Computed values

Compound & Symmetry & System & Method & Remark & Result & expt. \\
\hline
PbTe3Tl4 & I4/mcm, tetragonal & - & SCAN & - & calculated E_g 0.30 eV & band gap = 0.19 eV (tetragonal, single crystal, ellipsometry / UV-vis diffuse reflectance) \\
InLaMgSr & P4mm, tetragonal & - & r²SCAN & - & interband imaginary permittivity ε″ at 3 eV 8.1; interband imaginary permittivity ε″ at 5 eV 3.4 & - \\
C2/m Al2O3(100)/Pm-3m SrTiO3(110) heterojunction, fit 2 & - & - & r2SCAN+rVV10 with HSE06 band edges & - & hole barrier from Al2O3 into SrTiO3 0.404 eV; electron barrier from SrTiO3 into Al2O3 3.71 eV & - \\
2H-S2Ta & - & -1.5% uniaxial strain along [1-100] & r2SCAN+D3(BJ) & - & lowest optical phonon frequency at Γ (imaginary shown as negative) 25.35 cm⁻¹ & - \\
MoNiRuW & Pmmm, orthorhombic & - & r²SCAN & - & EFG V_zz (W) -4.63 ×10²¹ V/m²; electric field gradient asymmetry η at the tungsten nucleus 0.21; EFG V_zz (Mo) -2.47 ×10²¹ V/m²; electric field gradient asymmetry η at the molybdenum nucleus 0.76; size of the Mo NMR quadrupolar coupling C_Q 1.31 MHz; maximum molybdenum nuclear quadrupole resonance (NQR) frequency 0.361 MHz & - \\
Ag2Cl8NaOs & P2/m, monoclinic & osmium-189 Mössbauer spectra & r2SCAN+rVV10 & - & isomer shift δ at the Os site referred to the iridium-189 source 0.66 mm/s & - \\
Nb6Ta & I4/mmm, tetragonal & +2.4% biaxial strain in the (001) plane, other dimensions held & HSE06 & doubtful: the k-mesh, or the interpolation on it, may be too coarse & density of states within about 0.2 eV of the Fermi energy 1.219 states/eV per atom & - \\
MgCdS2 & P3m1 & +2% biaxial strain in the (10-10) plane, other dimensions held & LDA & - & direction-averaged hole mass m_h (harmonic mean) 0.482 mₑ; strain energy per atom 7.812 meV/atom; mean in-plane stress (negative in compression) 2.621 GPa & - \\